At the a hybrid's calculation of manganese's light (HSE06 ΔSCF on r2SCAN+U's structure, scaled to measurement) level, Mg3ZnO4 (I4/mmm) (ion: Mn2+, site: Mg) shows an E_em(Mn²⁺) of 1.67 eV.
At the a hybrid's calculation of manganese's light (HSE06 ΔSCF on r2SCAN+U's structure, scaled to measurement) level, MgP2O6 (#15) shows an E_em(Mn²⁺) of 2.1 eV.